First-principles data

Calculations on NbBi₂KSe₆ (#12) with HSE06 yield a calculated direct gap E_g,dir of 0.652 eV.

With RS-DDH, we obtain for CaSiP₂O₈ (#15) a calculated direct gap E_g,dir of 9.661 eV.

Calculations on HfBaSb₂O₈ (#12) (lattice parameters set to BaHfAs₂O₈ values) with LDA yield a calculated direct gap E_g,dir of 2.444 eV.

As measured, unstrained CsIO3 (R3m) has a band gap of 4.2 eV (powder). Calculations on cesium iodate (CsIO₃) (#160) (lattice parameters set to RbIO₃ values) with SCAN+rVV10 yield a calculated direct gap E_g,dir of 2.605 eV.

Measurements on W0.5Mo0.5S2 (alloy, P63/mmc) find a smallest direct gap of 1.85 eV (photoluminescence). Calculations on ordered W₀.₅Mo₀.₅S₂ (#187) with HSE06+D3(BJ) yield a calculated direct gap E_g,dir of 1.972 eV.

With DD-RSH-CAM, we obtain for PS (#15) (at 4 GPa) a calculated direct gap E_g,dir of 2.643 eV.

Calculations on C₁₈H₂₂P₂O₄ (#2) with B3PW91 yield a calculated direct gap E_g,dir of 4.607 eV.

Calculations on Al3BN2P2 (P-4m2) (at 8 GPa) with HSE06 yield a calculated direct gap E_g,dir of 1.152 eV.

With HSE06, we obtain for AgScSe₂ (#164) a calculated direct gap E_g,dir of 2.275 eV and a hole effective mass (harmonic mean over directions) of 0.292 m₀.

Calculations on lithium magnesium borate (LiMgBO₃) (#2) with HSE06 yield a calculated direct gap E_g,dir of 6.919 eV.

Calculations on C₁₄H₂₄Si₂ (#12) with HSE06+D3 yield a calculated direct gap E_g,dir of 5.782 eV and a hole effective mass (harmonic mean over directions) of 2.965 m₀.

Calculations on antifluorite Rb2Se (Fm-3m) with r²SCAN yield a calculated direct gap E_g,dir of 2.503 eV.

Calculations on aluminum monotelluride (AlTe) (#160) with HSE06+D3(BJ) yield a calculated direct gap E_g,dir of 2.439 eV.

When unstrained CsBr (Pm-3m) is measured, the band gap is 7.3 eV. Calculations on CsCl-type cesium bromide (-0.8% isotropic strain within the (110) plane) with vdW-DF2 yield a calculated direct gap E_g,dir of 4.110 eV.

With r²SCAN+SOC, we obtain for ordered In₀.₅Ga₀.₅As₀.₂₅Sb₀.₂₅P₀.₅ (#6) (at 0.5 GPa) a calculated direct gap E_g,dir of 0.312 eV.

Calculations on tetragonal scheelite BVO (#88) (+2% isotropic strain within the (001) plane) with r²SCAN+D3(BJ)-ATM yield a calculated direct gap E_g,dir of 2.502 eV.